Calculations on Ca6Al7O16 in I-43d, #220 with DFT-r2SCAN yield a shear modulus of 54 GPa and a modulus of elasticity in tension of 138 GPa.
Calculations on BaSr2Ag in Pnma, #62 with DFT-r2SCAN yield a shear modulus of 5 GPa and a modulus of elasticity in tension of 14 GPa.
Calculations on Cu2GaAlS4 in I-4, #82 with DFT-r2SCAN yield a shear modulus of 39 GPa and a modulus of elasticity in tension of 102 GPa.
Calculations on BaHfP2 in R-3m, #166 with DFT-r2SCAN yield a shear modulus of 48.6 GPa, a modulus of elasticity in tension of 120 GPa, a Poisson's ratio of 0.24, a density of 6.38 g cm⁻³, an incompressibility K of 76.2 GPa and a universal elastic anisotropy index of 0.95.
Calculations on Hf3MnN in Cmcm, #63 with DFT-r2SCAN yield a shear modulus of 89.1 GPa, a modulus of elasticity in tension of 219 GPa, a Poisson's ratio of 0.23, a density of 12.2 g cm⁻³, an incompressibility K of 136 GPa and a universal elastic anisotropy index of 0.15.
With DFT-r2SCAN, we obtain for BaAgZnAs2 in I-4m2, #119 a shear modulus of 18.5 GPa, a modulus of elasticity in tension of 49.8 GPa, a Poisson's ratio of 0.35, a density of 6.54 g cm⁻³, an incompressibility K of 52.8 GPa and a universal elastic anisotropy index of 0.99.
Calculations on GdNiIn2 in Cmcm, #63 with DFT-r2SCAN yield a shear modulus of 40.7 GPa, a modulus of elasticity in tension of 106 GPa, a Poisson's ratio of 0.30, a density of 8.86 g cm⁻³, an incompressibility K of 85.1 GPa and a universal elastic anisotropy index of 0.86.
With DFT-r2SCAN, we obtain for Rb2LiVO4 in Cmc21, #36 a shear modulus of 9.5 GPa, a modulus of elasticity in tension of 26.4 GPa, a Poisson's ratio of 0.38, a density of 3.61 g cm⁻³, an incompressibility K of 37.5 GPa and a universal elastic anisotropy index of 6.9.
With DFT-r2SCAN, we obtain for Ag3SbF12 in P-1 a shear modulus of 10.7 GPa, a modulus of elasticity in tension of 27.5 GPa, a Poisson's ratio of 0.29, a density of 4.74 g cm⁻³, an incompressibility K of 19.4 GPa and a universal elastic anisotropy index of 5.0.
With DFT-r2SCAN, we obtain for Cr8ZnAl3 in P4/mmm a shear modulus of 110 GPa, a modulus of elasticity in tension of 249 GPa, a Poisson's ratio of 0.13, a density of 5.79 g cm⁻³, an incompressibility K of 111 GPa and a universal elastic anisotropy index of 0.40.
Calculations on Sc2ON in R-3m, #166 with DFT-r2SCAN yield a shear modulus of 144 GPa, a modulus of elasticity in tension of 348 GPa, a Poisson's ratio of 0.21, a density of 4.46 g cm⁻³, an incompressibility K of 199 GPa and a universal elastic anisotropy index of 0.02.
With DFT-r2SCAN, we obtain for Ba5Ga5Si in P-6m2 a shear modulus of 20.2 GPa, a modulus of elasticity in tension of 50.3 GPa, a Poisson's ratio of 0.25, a density of 5.32 g cm⁻³, an incompressibility K of 32.6 GPa and a universal elastic anisotropy index of 0.11.
Calculations on Bi3GeS6 in Cmc21, #36 with r2SCAN+rVV10 yield a shear modulus of 14.0 GPa, a modulus of elasticity in tension of 38.6 GPa, a Poisson's ratio of 0.38, a density of 5.92 g cm⁻³, an incompressibility K of 52.8 GPa and a universal elastic anisotropy index of 0.22.
With r2SCAN+U, we obtain for KMnCl3 in Pnma, #62 a shear modulus of 13.1 GPa, a modulus of elasticity in tension of 33.3 GPa, a Poisson's ratio of 0.27, a density of 2.70 g cm⁻³, an incompressibility K of 24.2 GPa and a universal elastic anisotropy index of 0.54. Experiment gives KMnCl3 (tetragonal perovskite) a density of 2.67 g/cm³ (flotation in toluene).
Calculations on LaYInSn in Amm2, #38 with DFT-r2SCAN yield a shear modulus of 34.6 GPa, a modulus of elasticity in tension of 87.0 GPa, a Poisson's ratio of 0.26, a density of 6.31 g cm⁻³, an incompressibility K of 59.7 GPa and a universal elastic anisotropy index of 0.69.
With DFT-r2SCAN, we obtain for Rh4PdPt4 in I4/mmm, #139 a shear modulus of 101 GPa, a modulus of elasticity in tension of 264 GPa, a Poisson's ratio of 0.31, a density of 16.3 g cm⁻³, an incompressibility K of 232 GPa and a universal elastic anisotropy index of 0.53.
With r2SCAN+rVV10, we obtain for Al2GeTe2 in P-3m1, #164 a shear modulus of 19 GPa and a modulus of elasticity in tension of 46 GPa.
Calculations on Mg4IrPtAl2 in P-6m2, #187 with DFT-r2SCAN yield a shear modulus of 50.6 GPa, a modulus of elasticity in tension of 130 GPa, a Poisson's ratio of 0.28, a density of 6.36 g cm⁻³, an incompressibility K of 96.1 GPa and a universal elastic anisotropy index of 0.15.
Calculations on ZnGeP2 in P-4m2, #115 with DFT-r2SCAN yield a shear modulus of 55.1 GPa, a modulus of elasticity in tension of 136 GPa, a Poisson's ratio of 0.23, a density of 4.18 g cm⁻³, an incompressibility K of 84.8 GPa and a universal elastic anisotropy index of 0.46. Experimentally, ZnGeP2 (I-42d) has a bulk modulus of 79 GPa (energy-dispersive x-ray diffraction in a diamond anvil cell). Experimentally, ZnGeP2 (chalcopyrite, I-42d) has a density of 4.04 g/cm³ (298 K).
Calculations on Ni6GeTe2 in I4mm, #107 with DFT-r2SCAN yield a shear modulus of 46.2 GPa, a modulus of elasticity in tension of 123 GPa, a Poisson's ratio of 0.33, a density of 8.72 g cm⁻³ and an incompressibility K of 122 GPa.
With DFT-PBEsol, we obtain for Ti2CdC MAX phase a shear modulus of 65 GPa and a modulus of elasticity in tension of 166 GPa.
Calculations on MnSi in P21/c, #14 with DFT-r2SCAN yield a shear modulus of 87.6 GPa, a modulus of elasticity in tension of 227 GPa, a Poisson's ratio of 0.29, a density of 5.88 g cm⁻³, an incompressibility K of 182 GPa and a universal elastic anisotropy index of 0.45. When MnSi (P213) is measured, the bulk modulus is 164 GPa. When MnSi (cubic, P213) is measured, the density is 5.9 g/cm³.
Calculations on Sc2CoAuGa4 in Amm2, #38 with DFT-r2SCAN yield a shear modulus of 57.0 GPa, a modulus of elasticity in tension of 147 GPa, a Poisson's ratio of 0.29, a density of 7.88 g cm⁻³, an incompressibility K of 115 GPa and a universal elastic anisotropy index of 0.89.
Calculations on CsTeF5 in Pnma, #62 with DFT-r2SCAN yield a shear modulus of 6.0 GPa, a modulus of elasticity in tension of 15.7 GPa, a Poisson's ratio of 0.30, a density of 4.21 g cm⁻³, an incompressibility K of 12.3 GPa and a universal elastic anisotropy index of 1.7. Experimentally, it has a density of 4.12 g/cm³ (orthorhombic, single crystal, measured density).
With DFT-r2SCAN, we obtain for NiPd6Au in P4/mmm, #123 a shear modulus of 50.1 GPa, a modulus of elasticity in tension of 137 GPa, a Poisson's ratio of 0.37, a density of 12.5 g cm⁻³, an incompressibility K of 179 GPa and a universal elastic anisotropy index of 1.3.
With DFT-r2SCAN, we obtain for Na2Cu4S3 in C2/m, #12 a shear modulus of 23.1 GPa, a modulus of elasticity in tension of 60.8 GPa, a Poisson's ratio of 0.32, a density of 4.48 g cm⁻³, an incompressibility K of 54.4 GPa and a universal elastic anisotropy index of 0.71. When it is measured, the density is 4.45 g/cm³ (Ag4K2S3 type, single crystal, directly measured density).
With DFT-r2SCAN, we obtain for Cd2Zn in Fm-3m, #225 a shear modulus of 17 GPa and a modulus of elasticity in tension of 45 GPa.
Calculations on ScFe2CoC in P4/mmm, #123 with DFT-r2SCAN yield a shear modulus of 74.3 GPa, a modulus of elasticity in tension of 189 GPa, a Poisson's ratio of 0.27, a density of 6.42 g cm⁻³, an incompressibility K of 140 GPa and a universal elastic anisotropy index of 0.94.
Calculations on Sr2Ga3Al4Ge in P-4m2, #115 with DFT-r2SCAN yield a shear modulus of 34.4 GPa, a modulus of elasticity in tension of 86.7 GPa, a Poisson's ratio of 0.26, a density of 4.39 g cm⁻³, an incompressibility K of 60.0 GPa and a universal elastic anisotropy index of 1.1.
With r2SCAN+U, we obtain for spessartine (Mn3Al2Si3O12) a shear modulus of 95.0 GPa, a modulus of elasticity in tension of 242 GPa, a Poisson's ratio of 0.27, a density of 4.19 g cm⁻³, an incompressibility K of 179 GPa and a universal elastic anisotropy index of 0.00. In experiments on Mn3Al2Si3O12 (Ia-3d), the shear modulus is 96.3 GPa (spessartite, garnet, single crystal, 298 K, 95 mol% spessartite), the Poisson's ratio is 0.274 (garnet, single crystal, 298 K, Hill average of single-crystal constants, resonance), the density is 4.15 g/cm³ (spessartite garnet, from specific gravity) and the bulk modulus is 178.8 GPa (Brillouin scattering).
With DFT-r2SCAN, we obtain for V2Ni8Rh in C2/m a shear modulus of 106 GPa, a modulus of elasticity in tension of 276 GPa, a Poisson's ratio of 0.30, a density of 9.15 g cm⁻³, an incompressibility K of 230 GPa and a universal elastic anisotropy index of 0.90.
Calculations on Ta3Ga7Al2 in C2/m, #12 with DFT-r2SCAN yield a shear modulus of 100 GPa and a modulus of elasticity in tension of 245 GPa.